| Formula | Space group | System | experiment | Theory | Result |
|---|---|---|---|---|---|
| cuprite (cuprous oxide) | - | P = 8 GPa | Cu2O (Pn-3m) at ambient pressure: volume 12.97 Å³/atom (diffraction) | DFT-LDA | atomic volume 12 Å³/atom |
| Fe3PtCo2 | Cmmm, #65 | - | - | GGA-PBEsol | lattice constant a 3.635 Å; lattice parameter b 10.83 Å; lattice parameter c 3.570 Å; ρ 11.35 g/cm³; average nearest-neighbor distance 2.495 Å |
| HfCrSi | Pnma | - | - | r2SCAN meta-GGA | mean-field estimate of the ordering temperature 1710 K; Curie–Weiss temperature -1510 K; magnon bandwidth W 398 meV; speed of the fastest magnons 130 km/s |
| TaNb2Cu2Al7 | Cm, #8 | - | - | HSE06 hybrid DFT | computed band gap 0.0 eV |
| In4SSe2Te3 | Cm | Sb substituting for Te (site 1 of 3), 1 in 9 | - | r2SCAN+D3(BJ) | N(E) within ~0.4 eV of EF 0.255 states/eV per atom |
| La3Ir2Ga4 | C2/m, #12 | - | - | r2SCAN meta-GGA | nearest-neighbour spacing d(Ga–Ga) 2.55 Å; nearest-neighbour bond length d(Ir–Ga) 2.55 Å; nearest-neighbour bond length d(La–Ga) 3.08 Å; nearest-neighbour bond length d(La–Ir) 3.10 Å |
| tetragonal BaTiO3(100) covered by LaSeF(10-10) | - | - | - | r2SCAN+rVV10 | ideal work of separation (W_sep) 0.779 J/m²; shortest nearest-neighbor distance across the interface 1.99 Å; interface dipole -0.452 eV |
| Ga2Se2S | Imm2, #44 | - | - | r2SCAN+rVV10 shifted to the HSE06 gap | computed absorption onset energy minus bandgap 0.25 eV; absorption threshold for vertical transitions at α = 10 μm⁻¹ 3.79 eV; coefficient of direct absorption for 589 nm light 0.00 per μm; maximum theoretical PV efficiency for a 0.5-micrometer-thick absorber (direct absorption only) 9.0 % |
| Rb2BaMgCl6 | P21/c, #14 | - | - | r2SCAN+rVV10 | effective mass of electrons 0.41 mₑ |
| Lu2CuO4 | I4/mmm | - | - | SevenNet-l3i5 (machine-learned potential) | C44 16.80 GPa; Poisson's ratio (Voigt–Reuss–Hill average) 0.344 |
| ScRhPdPt | Pmmm | - | - | r2SCAN meta-GGA | atomic volume 15 Å³/atom |
| CuIn2SbSe2 | I-4m2, #119 | - | - | GGA-PBEsol | C44 25.94 GPa; Poisson's ratio (Voigt–Reuss–Hill average) 0.337; vL (polycrystal) 3.718 km/s; polycrystalline transverse sound velocity 1.844 km/s; Debye temperature from elastic constants 204.4 K |